Calculated properties

crystal, symmetry, system, functional, volume [Å³/atom], expt.
hexagonal La2O2S, P-3m1, at 4 GPa, DFT (LDA), 18.2, La2O2S (P-3m1) at ambient pressure: volume = 19.70 Å³/atom (diffraction)
KGdCu2As2, "P-3m1, no. 164", -, DFT (r2SCAN), 22.0, -
L11 NiCu, "R-3m, no. 166", -, DFT (LDA), 10.4, -
alpha-Cs3Sb2Cl9, "P-3m1, no. 164", -, DFT (r2SCAN), 33.9, Cs3Sb2Cl9 (P321): volume = 33.68 Å³/atom (diffraction)